crystal & symmetry & functional & remark & result & measured \\
\hline
KRh$_{6}$Sb$_{4}$ & P-6m2, no. 187 & DFT-r2SCAN & - & formation energy from the elements -0.4 eV atom⁻¹ & - \\
TiO & Pm-3m, no. 221 & r2SCAN+U & - & formation energy from the elements -2.5 eV atom⁻¹ & TiO (cubic, Fm-3m): formation enthalpy -519 kJ/mol (298 K) \\
Ba$_{16}$Re$_{6}$O$_{37}$ & C2/m, no. 12 & DFT-r2SCAN & - & electron band mass 1.33 m0 & - \\
HgF$_{2}$ & P6$_{3}$mc, no. 186 & DFT-HSE06 & - & calculated VBM–CBM gap 2.6 eV & - \\
Pb$_{3}$Ti$_{4}$F$_{18}$ & R-3, no. 148 & DFT-r2SCAN & the magnetic order is undecided & maximum atomic magnetic moment μ$_{max}$ 0.71 μ_B; net magnetization 0.12 T & - \\
KPt$_{6}$PbB$_{2}$ & P6/mmm, no. 191 & DFT-r2SCAN & - & formation energy from the elements -0.3 eV atom⁻¹ & - \\
FeSi-type RhGe & - & DFT-r2SCAN & - & net magnetization 0.0 Bohr magnetons per atom & - \\
alpha-BeSO$_{4}$ & - & DD-r2SCANH & - & difference between the lowest direct and fundamental band gaps (E$_{dir}$ − E$_{g}$) in DD-r2SCANH 0.31 eV & - \\
Si & P4$_{1}$2$_{1}$2, no. 92 & DFT-r2SCAN & - & theoretical density 2.26 g/cc; energy relative to the most stable decomposition products 51 meV per atom; atomization energy per atom 4.62 eV atom⁻¹ & Si (Fd-3m): cohesive energy 439 kJ/mol (standard atomisation enthalpy); Si (cubic, Fd-3m): density 2.33 g/cm³ (298 K) \\
TaVMn & Imma, no. 74 & DFT-PBE & - & net magnetization 0.0 Bohr magnetons per atom & - \\
KBaPS$_{4}$ & Pnma, no. 62 & DFT-HSE06 & - & calculated direct gap E$_{g}$^dir 3.30 eV & - \\
HfV$_{2}$ & P6/mmm, no. 191 & DFT-PBE & - & formation energy from the elements 0.3 eV atom⁻¹ & - \\
Li$_{2}$TiO$_{3}$ & Cmc2$_{1}$, no. 36 & DFT-r2SCAN & - & net magnetization 0.0 Bohr magnetons per atom & - \\
LaPtAl & P-62m, no. 189 & DFT-r2SCAN & - & theoretical density 9.15 g/cc; energy relative to the most stable decomposition products 13 meV per atom; atomization energy per atom 5.51 eV atom⁻¹; electronic DOS g(E$_{F}$) 0.65 per eV per atom & - \\
B2 ZrRu & - & DFT (LDA) & - & bulk elastic modulus 209 GPa & - \\
CuAlSe$_{2}$ & R-3m, no. 166 & DFT-PBEsol & - & bulk elastic modulus 65 GPa & CuAlSe2 (chalcopyrite, I-42d): bulk modulus 84 GPa \\
YAsTe & P4/nmm, no. 129 & r2SCAN+rVV10 & - & net magnetization 0.0 Bohr magnetons per atom & - \\
NaReO$_{4}$ & I4$_{1}$/a, no. 88 & DFT-r2SCAN & - & theoretical density 5.49 g/cc; energy relative to the most stable decomposition products -191 meV per atom; atomization energy per atom 5.31 eV atom⁻¹ & density 5.39 g/cm³ (298 K) \\
Rb$_{6}$Te$_{2}$Se & Immm, no. 71 & DFT (LDA) & - & v$_{t}$ (polycrystal) 1.326 km/s; Θ$_{D}$ (elastic) 125.1 K & - \\
cubic BaF$_{2}$ & - & DFT-PBE & - & theoretical density 4.78 g/cc; energy relative to the most stable decomposition products -1329 meV per atom; atomization energy per atom 5.29 eV atom⁻¹ & density 4.89 g/cm³ (fluorite, single crystal), cohesive energy 1533 kJ/mol (atomization energy of the solid) \\
Ag$_{2}$AuAsS$_{4}$ & Pmn2$_{1}$, no. 31 & r2SCAN+rVV10 & - & theoretical density 5.88 g/cc; energy relative to the most stable decomposition products 78 meV per atom; atomization energy per atom 3.26 eV atom⁻¹ & - \\
Sm$_{2}$V$_{2}$O$_{3}$S$_{2}$ & I4/mmm, no. 139 & DFT-r2SCAN & - & theoretical density 6.24 g/cc & - \\
CO$_{2}$ & R-3c, no. 167 & DFT-r2SCAN & - & volume per atom 9 Å³/atom & CO2 (Pa-3): volume 14.82 Å³/atom (150 K, diffraction) \\
LaMoO3 & Pnma & DFT-r2SCAN & - & theoretical density 7.11 g/cc; energy relative to the most stable decomposition products 77 meV per atom; atomization energy per atom 6.43 eV atom⁻¹ & - \\